{"formula": "CdPd2Pt", "sg": "Cmmm", "xc": "HSE12s", "average volume per atom [A^3/atom]": 15.9}
{"formula": "CuMn7(PO4)12", "sg": "P1", "xc": "HSE06", "magnitude of the largest Mn magnetic moment within atomic spheres [μB]": 2.63, "magnitude of the largest Cu magnetic moment within atomic spheres [μB]": 1.02, "magnitude of the largest O magnetic moment within atomic spheres [μB]": 0.24}
{"formula": "Hf2CoB2", "sg": "Cmmm", "xc": "r2SCAN", "average atomic basin volume of hafnium from Bader analysis [Å3]": 12.5, "average atomic basin volume of cobalt from Bader analysis [Å3]": 16.3, "average atomic basin volume of boron from Bader analysis [Å3]": 10.4}
{"formula": "ordered Ta0.6Nb0.4Ir3", "sg": "R-3m", "xc": "r2SCAN", "formation energy per atom [eV/atom]": -0.72}
{"formula": "Au3Y3Sb4", "sg": "I-43d", "case": "temperature: 300 K", "xc": "r2SCAN", "frequency ω at which the normalized cumulative κ_L reaches 50% [cm-1]": 26, "frequency ω at which the normalized cumulative κ_L reaches 90% [cm-1]": 65}
{"formula": "sapphire (aluminum oxide)", "case": "(Mg_Al + V_Al) complex", "xc": "HSE06", "remark": "Mg_Al–v_Al can rearrange into a lower defect; another spin is within 0.1 eV", "defect magnetic moment μ in the q = -1 state [μB]": 1}
{"formula": "Pt2Pd6Zr", "sg": "P4_2/mnm", "xc": "r2SCAN", "interband imaginary permittivity ε″ at 3 eV": 19, "interband imaginary permittivity ε″ at 5 eV": 6.5}
{"formula": "Y2OS2(100) surface", "sg": "P2_1/c", "case": "outermost layer S, subsurface Y, from the bulk band edges", "xc": "HSE06", "surface ionization energy [eV]": 5.66}
{"formula": "MnP-type palladium monosilicide", "sg": "Pnma", "case": "(001) biaxial strain, ε = -2%", "xc": "PET-OMAD-S (machine-learned potential)", "lowest optical phonon frequency at Γ (imaginary shown as negative) [cm-1]": 99.55}
{"formula": "Ni2MnP", "sg": "P4/mmm", "xc": "SOGGA11", "remark": "doubtful: it includes the strain energy of another functional's geometry", "formation energy per atom [eV/atom]": -0.25}
{"formula": "L12 Ni3Fe(111) surface", "sg": "Pm-3m", "case": "outermost layer Ni3Fe, subsurface Ni3Fe", "xc": "r2SCAN", "sphere-integrated magnetic moment of the topmost iron atoms [μB]": 3.23, "sphere-integrated magnetic moment of the topmost nickel atoms [μB]": 0.83}
{"formula": "Cu3Ti3S8", "sg": "R-3m", "xc": "N12", "average volume per atom [A^3/atom]": 17.0}
{"formula": "Ca4FeN4", "sg": "Ibca", "case": "(011) surface, ending in N over half a plane of N, Ca, Fe, Ca, Ca, 2 N, 2 Ca and N", "xc": "r2SCAN", "energy of occupied surface states above the valence band maximum [eV]": 0.41, "lowest empty surface level below the bottom of the conduction band [eV]": 0.12, "half the trace of the surface stress tensor (tensile positive) [N/m]": -0.5}
{"formula": "SrGeB2O6", "sg": "R-3", "xc": "r2SCAN", "average phonon frequency of the Sr atoms [cm-1]": 132, "average phonon frequency of the Ge atoms [cm-1]": 282, "average phonon frequency of the B atoms [cm-1]": 907, "average phonon frequency of the O atoms [cm-1]": 528}
{"formula": "rock-salt calcium sulfide", "measured": "bulk modulus 64 GPa (high-pressure equation of state)", "xc": "r2SCAN", "B_0 [GPa]": 61}
{"formula": "Be5Sb2Te4", "sg": "Pnma", "xc": "r²SCAN+rVV10", "mass density [g/cm³]": 5.16, "energy relative to competing phases [meV per atom]": 29, "cohesive energy [eV/atom]": 3.49}